Simulation summary

At the r²SCAN level, La4CuAu3 [Pmm2, orthorhombic] shows a La 5d orbital occupancy per atom of 2.2, a DOS-weighted average of E − EF over occupied La 5d states of -2.04 eV, a La 4f orbital occupancy per atom of 0.2, a DOS-weighted average of E − EF over occupied La 4f states of -2.02 eV, a Cu 3d orbital occupancy per atom of 9.7 and a DOS-weighted average of E − EF over occupied Cu 3d states of -3.05 eV.
According to PET-OMAD-S (machine-learned potential), Sc4AsS3 [I4/mmm, tetragonal] has a GH of 57.66 GPa, an E_Hill of 145.8 GPa, a stiffness matrix element C11 of 250.7 GPa, a stiffness matrix element C12 of 28.49 GPa, a stiffness matrix element C13 of 29.13 GPa and a stiffness matrix element C33 of 251.3 GPa.
At the r²SCAN level, Mg4AuIn3 [P4/mmm, tetragonal] shows a bulk elastic modulus of 52 GPa.
In the lab, MgAg2Zn (Fm-3m) shows a volume of 16.78 Å³/atom (diffraction). According to r²SCAN, MgAg2Zn [I-4m2, tetragonal] has a cell volume per atom of 16.6 Å³/atom.